| crystal | space group | system | theory | average volume per atom [A^3/atom] | measured |
|---|---|---|---|---|---|
| NbCo4In | F-43m | - | DFT-r2SCAN | 13.3 | - |
| AgY3 | #71 | - | DFT-r2SCAN | 28.6 | - |
| Be3ZnSe4 | #8 | NSP calculation | r2SCANh | 18.5 | - |
| GaCuPtTi | #216 | - | DFT-r2SCAN | 14.3 | - |
| ZnCdSi2Sb2P2 | #5 | - | SevenNet-l3i5 (machine-learned potential) | 24.6 | - |
| BaMg2O3 | Immm | -1.5% biaxial strain in the (010) plane | DFT-PBEsol | 12.9 | - |
| CrSr2O4 | #33 | - | r2SCAN+U | 14.9 | - |
| tavorite-type vanadium fluorophosphate | - | - | r2SCAN+U | 11.6 | - |
| AlSc2B2 | #187 | - | DFT-r2SCAN | 14.3 | - |
| UInRbCl6 | #163 | - | r2SCAN+U | 37.0 | - |
| tetraindium triselenide | #58 | - | vdW-DF3-opt2 | 28.0 | - |
| AgYSSe | #4 | at 8 GPa | DFT-PBEsol | 19.9 | - |
| Tl2SrAs2 | #166 | - | DFT-r2SCAN | 30.3 | - |
| Mn6CrTi5 | #71 | +1.5% [010] uniaxial strain | MACE-MPA-0 (machine-learned potential) | 13.0 | - |
| Sn2GaIn2Mg | #72 | - | DFT-r2SCAN | 25.3 | - |
| NbMnLaCaO6 | #7 | - | r2SCAN+U | 12.8 | - |
| 1T-stannic selenide | - | - | DFT (LDA) | 24.7 | volume = 25.74 Å³/atom (diffraction) |
| BiTlSiS4 | #14 | - | r2SCAN+rVV10 | 25.1 | - |
| C9H14Br4 | #2 | - | r2SCAN+rVV10 | 11.1 | - |
| Li2ThSnSe4 | P2/m | -3% biaxial strain in the (001) plane | DFT-r2SCAN | 24.0 | - |
| CrNb3 | #71 | - | HISS | 16.3 | - |
| Ti6Zr2HfCN2 | #8 | - | DFT-r2SCAN | 15.3 | - |
| Au2CaO4 | #88 | - | DFT-HSE06 | 13.0 | volume = 12.86 Å³/atom (diffraction) |
| Ti2Zr2HfO10 | #160 | at 15 GPa | DFT-PBEsol | 9.6 | - |